formula & space group & case & functional & remark & result & experiment \\
\hline
BiO(HCO$_{2}$) & Cmme & - & r²SCAN, of the electrons alone, at long wavelengths & - & RI 1.980; linear birefringence 0.347 & - \\
BaThO$_{3}$ (barium thorium oxide) & R-3c & - & DD-r²SCANH with spin-orbit coupling & - & lowest direct band-to-band transition energy minus band gap in DD-r2SCANH 0.00 eV & - \\
Tl$_{2}$CdPd$_{3}$ & P6/mmm & - & HSE06 & - & density 10.84 g/cm3 & - \\
cubic sodium monosulfide & - & pressurized to 4 GPa & PET-MAD-S 1.6 (machine-learned potential) & - & κ$_{l}$,avg (300 K) 16.14 W/m-K; directionally averaged lattice thermal conductivity at 300 K without isotope scattering 16.22 W/m-K & - \\
SnRh$_{3}$ & Pm-3m & - & r2SCAN & - & density 11.75 g/cm3; cohesive energy per atom 5.14 eV/atom; electronic density of states at the Fermi level N(E$_{F}$) 0.89 per eV per atom & - \\
BiScPo$_{3}$ & C2/m & - & r2SCAN & - & E$_{form}$ -0.6 eV/atom & - \\
W$_{2}$Ta$_{2}$HfC$_{5}$ & P3m1 & - & r2SCAN & - & density 14.60 g/cm3; formation energy with respect to competing phases 73 meV/atom; cohesive energy per atom 8.14 eV/atom; electronic density of states at the Fermi level N(E$_{F}$) 0.14 per eV per atom & - \\
Ag2PbSiS4 & I-42m & - & r2SCAN & - & density 5.51 g/cm3; formation energy with respect to competing phases 13 meV/atom; cohesive energy per atom 3.66 eV/atom & - \\
CaCN$_{2}$ (calcium carbodiimide) & R-3m & - & PBEsol & doubtful & average linear thermal expansion coefficient at 300 K 8.984 ×10⁻⁶ K⁻¹; CTE ∥ c at 300 K -0.059 ×10⁻⁶ K⁻¹; macroscopic Grüneisen parameter at 300 K 0.941 & - \\
FeCoLiO$_{4}$ & Cm & - & r2SCAN & - & density 4.70 g/cm3; formation energy with respect to competing phases 50 meV/atom; cohesive energy per atom 4.77 eV/atom & - \\
Sb$_{2}$Te$_{3}$ (diantimony tritelluride) & Immm & - & PBEsol & - & unit cell dimension a 4.351 Å; unit cell dimension b 6.224 Å; length of lattice vector c 22.60 Å; density 6.797 g/cm3; nearest-neighbor distance averaged over all atoms 3.074 Å; smallest interatomic separation 3.033 Å & Sb2Te3 (R-3m): density = 6.5 g/cm³ (300 K) \\
CuBa$_{2}$O$_{4}$ & I4/mmm & - & r²SCAN+rVV10 & - & density 6.52 g/cm3; formation energy with respect to competing phases 50 meV/atom; cohesive energy per atom 4.84 eV/atom; electronic density of states at the Fermi level N(E$_{F}$) 0.35 per eV per atom & - \\
WO$_{2}$Cl$_{2}$ (tungstyl chloride) & Cc & - & HSE06 & - & calculated E$_{g}$^dir 3.25 eV & band gap = 2.8 eV (UV-vis diffuse reflectance) \\
CrKCs$_{2}$Cl$_{6}$ & Fm-3m & - & r²SCAN+U+rVV10 & - & maximum on-site magnetic moment 2.73 μ_B; magnetization 0.00 T; energy change from FM to the most stable non-FM ordering -1 meV per magnetic atom & - \\
HfSe$_{5}$ & Cmcm & - & r²SCAN+rVV10 & - & electronic density of states at the Fermi level N(E$_{F}$) 0.004 per eV per atom & - \\
Rh$_{2}$CaP$_{2}$ & I4/mmm & - & MACE-MPA-0 (machine-learned potential) & - & volume per atom 16 A^3/atom & - \\
In$_{2}$Ca & P6$_{3}$/mmc & - & r2SCAN & - & density 5.52 g/cm3; formation energy with respect to competing phases -119 meV/atom; cohesive energy per atom 2.89 eV/atom; electronic density of states at the Fermi level N(E$_{F}$) 0.12 per eV per atom & - \\
YSnSi & Cmcm & - & r2SCAN & - & magnetization M 0.0 μB per atom & - \\
fluorite-type rhodium dihydride & - & - & r2SCAN & - & density 8.60 g/cm3; cohesive energy per atom 3.37 eV/atom; electronic density of states at the Fermi level N(E$_{F}$) 0.245 per eV per atom & - \\
Cs2SrBr4 & Pbam & - & r²SCAN+rVV10 & - & density 3.79 g/cm3; formation energy with respect to competing phases 29 meV/atom; cohesive energy per atom 3.55 eV/atom & - \\
GaNiSc$_{3}$ & C2/m & - & r2SCAN & - & calculated energy band gap 0.0 eV & - \\
NiTi$_{3}$Mg$_{2}$C & Fd-3m & - & PBE & - & unit cell dimension a 11.78 Å & - \\
SnS grown at 350 °C (anion share 1) with Na at a doping level of 10^19.05 cm⁻³ & - & - & VASP (PBEsol with hybrid band edges) & an upper limit & base-10 logarithm of the compensating charge per cubic centimeter 12 & - \\
TiOBr (titanium(III) oxybromide) & Pmmn & - & r²SCAN, for the best-conducting or the mean polarisation & - & lowest plasmon energy ħω_p (highest-conductivity or averaged polarization) 2.26 eV & - \\
AlLaCaO$_{4}$ & I4mm & +3% biaxial strain parallel to (110) & MACE-MPA-0 (machine-learned potential) & - & strain energy 20.59 meV/atom; avg. in-plane stress (+ = tension) 8.422 GPa & - \\
CoNiSn2 & P4/mmm & - & PET-OMat-S (machine-learned potential) & - & lowest optical phonon frequency at Γ (imaginary shown as negative) 54.74 cm^-1 & - \\
omeiite (OsAs$_{2}$) & Pnnm & - & PBEsol & - & bulk modulus B$_{0}$ 186 GPa & - \\
alpha-dilithium oxide & - & - & PBEsol+SOC & - & calculated energy band gap 4.9 eV & band gap = 8.0 eV (single crystal) \\
SiGe & Amm2 & -1.2% biaxial strain parallel to (100) & PBE0 & - & calculated energy band gap 1.7 eV & Si0.5Ge0.5 (alloy, amorphous): optical gap = 1.43 eV (film, hydrogenated a-Si,Ge:H, about 50 at.% Ge, magnetron sputtered, Tauc plot) \\
brucite MgH$_{2}$O$_{2}$ & P-3m1 & two-dimensional crystal, 3 monolayers & PBEsol+D3 & - & cleavage energy 1.1 J/m^2 & - \\
Ir$_{3}$RuB & P3m1 & - & PBEsol & - & magnetization M 0.0 μB per atom & - \\
Co$_{2}$CaO$_{4}$ & Pmmn & - & a learned potential, quasi-harmonic to first order, on a structure that the potential relaxed and DFT didn't & - & α$_{L}$ (directional avg., 300 K, ML potential) 6.1 ×10⁻⁶ K⁻¹; average linear CTE (300–1000 K, MLIP) 7.8 ×10⁻⁶ K⁻¹; Grüneisen parameter γ at 300 K (MLIP) 1.07; thermal pressure coefficient at 300 K from a machine-learning potential 2.92 MPa/K; α$_{a}$(300 K) from a machine-learned interatomic potential 4.9 ×10⁻⁶ K⁻¹; coefficient of thermal expansion in the b direction at 300 K calculated with a machine learning interatomic potential 8.3 ×10⁻⁶ K⁻¹ & - \\